Calculated properties

* PdPt2Ga6 (P-3m1): r2SCAN volume 17.4 Å³/atom
* C18H10Br2N2O4 (P21/c), at 1 GPa: rVV10 volume 10.5 Å³/atom [experiment: C18H10Br2N2O4 (P21/c) at ambient pressure: volume = 11.87 Å³/atom (293 K, diffraction)]
* rhombohedral Sn7S3SeTe3 (R3m): PBEsol volume 27.0 Å³/atom
* orthorhombic ZrFe6Ga6 (Immm): r2SCAN volume 13.9 Å³/atom
* monoclinic In3Ga4N6As (Cm): PBEsol volume 14.4 Å³/atom
* orthorhombic Li2ScReN4 (I2_12_12_1): r2SCAN volume 13.0 Å³/atom
* monoclinic NiP2Se6 (C2): r2SCAN+rVV10 volume 23.4 Å³/atom
* cubic ReRuFeAl (F-43m): r2SCAN (remark: doubtful) volume 13.5 Å³/atom
* ZrRhAs (F-43m): PBEsol volume 18.3 Å³/atom
* trigonal InCrSnCl6 (P312): r2SCAN+U+rVV10 volume 28.7 Å³/atom
* monoclinic Sc4PNS2 (P2/m): r2SCAN volume 16.4 Å³/atom
* Ta4W3Cr (P4/mmm): r2SCAN volume 16.4 Å³/atom
* tetragonal Sr5OSe4 (I4): r2SCAN+rVV10 volume 27.9 Å³/atom
* orthorhombic Ti3Sb (Cmcm): r2SCAN volume 17.7 Å³/atom [experiment: Ti3Sb (Pm-3n): volume = 17.76 Å³/atom (diffraction)]
* tetragonal Ti8Fe3Ag (P4/mmm): r2SCAN volume 14.8 Å³/atom
* orthorhombic AgRuS3 (Pca2_1): r2SCAN+rVV10 volume 16.6 Å³/atom
* chalcopyrite beryllium silicon nitride: PET-MAD-S 1.6 (machine-learned potential) volume 8.3 Å³/atom [experiment: BeSiN2 (Pna21): volume = 8.36 Å³/atom (diffraction)]
* rhombohedral Ga4Al3NSb6 (R3m): r2SCAN volume 26.5 Å³/atom
* cubic Ba8As4SeS (F-43m): HSE06 volume 44.8 Å³/atom
* monoclinic Sc2CrN3 (C2/m): PBEsol volume 10.2 Å³/atom
* tetragonal Mg5SeS4 (I4/mmm): r2SCAN volume 18.2 Å³/atom
* orthorhombic Cs3RbCl4 (Cmmm): r2SCAN volume 41.3 Å³/atom
* K2NiF4-type dicalcium silicate, under biaxial strain of -1% in the (100) plane: BEEF-vdW volume 10.9 Å³/atom [experiment: unstrained Ca2SiO4 (P21/c): volume = 12.32 Å³/atom (diffraction)]
* orthorhombic EuPdPb2 (Cmcm): r2SCAN volume 26.0 Å³/atom
* orthorhombic lead metavanadate (C222): N12 volume 14.9 Å³/atom
* Nb2W2MoC5 (P3m1): PBEsol volume 10.6 Å³/atom
* rock-salt CaS (Fm-3m): PBE volume 23.3 Å³/atom [experiment: volume = 23.03 Å³/atom (diffraction)]
* cubic Co2HfGe (Fm-3m): r2SCAN volume 13.4 Å³/atom
* monoclinic InC (C2/m): r2SCAN volume 16.8 Å³/atom
* hexagonal silica (P6_222): BKS (force field) volume 13.8 Å³/atom [experiment: volume = 13.23 Å³/atom (diffraction)]
* CaLaPt (Cmcm): BEEF-vdW volume 32.1 Å³/atom
* orthorhombic VMnIr2 (Pmm2): r2SCAN volume 13.6 Å³/atom